The ionization potential of Lr is 479 kJ/mol. What is the ionization potential of gold (Au)? It is 890 kJ/mol. What is the ionization potential of scandium (Sc)? It is 633 kJ/mol. The ionization potential of the americium (Am) atom is 576 kJ/mol. Platinum (Pt) has an ionization potential of 864 kJ/mol. In the gas phase, magnesium (Mg) has an ionization potential of 738 kJ/mol as a free atom.